DFT (PBEsol) run on Zn2STe (P-4m2) finished: average volume per atom = 23.3 Å³ per atom
r2SCAN meta-GGA run on Mg5TiPd6 (Cmmm, no. 65) finished: average volume per atom = 15.7 Å³ per atom
r2SCAN meta-GGA run on In2GaNAs2 (P3m1, no. 156) finished: average volume per atom = 21.9 Å³ per atom
r2SCAN meta-GGA run on Mn7OsIr2Ga2 (P-4m2, no. 115) finished: average volume per atom = 13.8 Å³ per atom
r2SCAN meta-GGA run on La3Mg3Pd2Pt (P-62m, no. 189) finished: average volume per atom = 23.9 Å³ per atom
r2SCAN meta-GGA run on ordered TiGe0.125Si0.875 (P-1, no. 2) finished: average volume per atom = 14.9 Å³ per atom
r2SCAN meta-GGA run on Cd3HgS2Se2 (R3m, no. 160), +1.6% (11-20) biaxial strain finished: average volume per atom = 27.8 Å³ per atom
PET-OMAD-S+D3(BJ) (machine-learned potential) run on Ca3CdO4 (Pmmm, no. 47) finished: average volume per atom = 13.0 Å³ per atom
r2SCAN meta-GGA run on ferroelectric lithium tantalate, uniaxial strain ε = -1.5% along [0001] finished: average volume per atom = 10.4 Å³ per atom; vs observed: unstrained LiTaO3 (R3c): volume 10.56 Å³/atom (diffraction)
r2SCAN+rVV10 run on α-tungsten monoboride, uniaxial strain ε = +4.5% along [100] finished: average volume per atom = 10.5 Å³ per atom; vs observed: unstrained WB (I41/amd): volume 10.27 Å³/atom (diffraction)
HSE06 hybrid DFT run on SrCaPt3Zn (R3m), at 20 GPa finished: average volume per atom = 16.9 Å³ per atom
r2SCAN meta-GGA run on MoIr (P4/mmm), no spin finished: average volume per atom = 14.8 Å³ per atom; vs observed: MoIr (Pmma): volume 14.64 Å³/atom (diffraction)